Simulation summary

MnFeSi2 in P2_1 | DFT (r2SCAN) | ΔEf: -0.29 eV atom⁻¹
MgIr3B2 in P6/mmm | DFT (r2SCAN) | distance between the nearest iridium and boron atoms: 2.16 angstrom | dNN(Mg–Mg): 2.89 angstrom
MoGeO2 in C2/m, (010) biaxial strain, ε = -1% | hybrid DFT (HSE06) | min. optical phonon freq. at Γ (imag. as negative): 80.28 cm⁻¹
Rb3NaW2O8 in P-3m1 | DFT (r2SCAN) | distance to the convex hull: 1 meV per atom | cohesive energy (E_coh): 5.36 eV atom⁻¹ | ρ_calc: 4.98 g/cm3 | spin-orbit-corrected formation energy per atom: -2.350 eV atom⁻¹
MgHg2CdS4 in I-42m | G0W0 from r2SCAN (with r2SCAN's spin-orbit coupling added) | calculated Eg^dir (G0W0+SOC): 1.88 eV | calculated ΔEg (direct minus fundamental, SOC-corrected G0W0): 0.00 eV
Rb2NaAlP2 in Ibam | r2SCAN+rVV10 shifted to the HSE06 gap | refractive index extrapolated to infinite wavelength: 2.40 | ε∞: 5.74 | index of refraction at 589 nm: 2.64 | long-wavelength Δn: 0.078 | refractive-index anisotropy at 589 nm: 0.098 | direct absorption onset at α = 1 μm⁻¹: 2.64 eV
rock-salt MgS in Fm-3m | PBE0 | bulk modulus B: 80 GPa; vs observed: bulk modulus = 78.9 GPa (powder, high-pressure equation of state)
rock-salt HoS | hybrid DFT (HSE06) | ΔEf: -2.15 eV atom⁻¹
Ca2NiCoSi4O12 in C2 | r2SCAN+U | calculated band gap: 3.80 eV
ZnGeO3(0001) with a cubic CdS(111)A overlayer | r2SCAN+rVV10 | interfacial work of separation: 0.874 J m-2 | minimum interfacial distance: 2.36 angstrom | interfacial dipole: -0.136 eV
SrAs in Immm | r2SCAN+D3(BJ) (remark: doubtful: the gap is so narrow that the bands may be crossed or inverted) | calculated band gap: 0.10 eV
elpasolite Cs2NaLaF6 in Fm-3m | DFT (r2SCAN) | ΔEf: -3.54 eV atom⁻¹
LaV4Fe8 in I4/mmm | DFT (r2SCAN) | g(EF): 0.46 per eV per atom
InAl2GaAsSb3 in Pm | PET-MAD-S 1.6 (machine-learned potential) | V/N: 28.9 Å3/atom
4Hb-TaS2 in P63/mmc, +3% uniaxial strain along [1-100], other dimensions held | r2SCAN+rVV10 | electronic DOS in a window of about ±0.4 eV centered on the Fermi energy: 0.525 states/eV per atom
Y3IrAu2 in P4/mmm | DFT (r2SCAN) | ΔEf: -0.90 eV atom⁻¹
ZnTi(BO3)2 in P2_1/c, beryllium-on-boron substitution | hybrid DFT (HSE06) | E(+/-) - E_VBM: 0.94 eV | E_CBM - E(+/-): 3.45 eV
Mg2SiO4 in Fd-3m | DFT (r2SCAN) | magnetic moment per atom: 0.00 μB per atom
1T-TiS2 in P-3m1 | HSE06 + SOC | intrinsic conductivity per unit relaxation time (σ/τ) at T = 300 K: 5.5e-05 ×10¹⁸ per Ω m s | intrinsic conductivity per unit relaxation time (σ/τ) at T = 600 K: 0.043 ×10¹⁸ per Ω m s | intrinsic conductivity per unit relaxation time (σ/τ) at T = 900 K: 0.53 ×10¹⁸ per Ω m s
CuGaOSe in P3m1, at 2.5 GPa | HSE03 | calculated band gap: 0.71 eV
W2Ru3Ir3 in P-6m2, tantalum-on-tungsten substitution (site 1 of 2), site fraction 1/6 | MACE-MPA-0 (machine-learned potential) | substitutional energy: -0.83 eV
Ta6C5 in C2/m | DFT (r2SCAN) | V/N: 12.0 Å3/atom
wurtzite AlN in P6_3mc, defect pair of a magnesium-on-aluminum substitution and a boron-on-aluminum substitution | DFT (r2SCAN) | lowest total energy found for defects 4.37 Å apart minus that of the nearest pair in the -1 charge state: 0.12 eV
Ti2TaSi6 in C222 | PET-OMAD-S (machine-learned potential) | ΔEf: -0.64 eV atom⁻¹
TiWCr4 in F-43m | DFT (r2SCAN) (remark: metallic, and in good metals electrons carry most of the heat) | B/G: 3.11 | longitudinal acoustic velocity: 6.26 km s⁻¹ | transverse elastic wave velocity vt: 2.97 km s⁻¹ | Debye-averaged speed of sound: 3.34 km s⁻¹ | Debye temperature (ΘD): 423 K | minimum phonon thermal conductivity: 1.2 W/m-K
Cs2RbIrBr6 in Fm-3m | r2SCAN+rVV10 | energy spacing of the two uppermost valence bands: 0.00 eV
ScZrNi in Pnma | DFT (r2SCAN) | plasma frequency ωp: 2.54 eV | RMS Fermi velocity: 2.55 ×10⁵ m/s | ρ0λ product: 22.5 ×10⁻¹⁶ Ω m² | minimum plasma frequency: 2.24 eV | ħω_p (max): 2.93 eV | figure of merit ρλ along the optimal transport axis: 16.3 ×10⁻¹⁶ Ω m²
Rb2Mo3O10 in C2/c | DFT (r2SCAN) | mean Rb Bader volume: 26.5 Å³ | mean Mo Bader volume: 10.0 Å³ | mean O Bader volume: 17.6 Å³
AgSnO(PO4) in C2/c | DFT (r2SCAN) | elastic constant C11: 135 GPa | elastic constant C12: 80.7 GPa | elastic constant C13: 62.5 GPa | elastic constant C22: 276 GPa | elastic constant C23: 94.6 GPa | elastic constant C33: 193 GPa
C12OBr10 in P-1 | r2SCAN+rVV10 | effective mass of electrons (19° from the normal to the a–c plane): 0.53 m0 | electron effective mass along a direction 19° from [111]: 0.66 m0 | electron effective mass along a direction 13° from [10−1]: 1.9 m0
Zn3MnSe4 in P-43m | DFT (r2SCAN) | mean net atomic charge of Zn from Bader analysis: 0.84 e | mean net atomic charge of Mn from Bader analysis: 1.13 e | mean net atomic charge of Se from Bader analysis: -0.91 e
Cd2ZnSe3 in Imm2, (010) surface, ending in CdSe over ZnSe, from the bulk band edges | hybrid DFT (HSE06) | valence band maximum below the vacuum level: 6.25 eV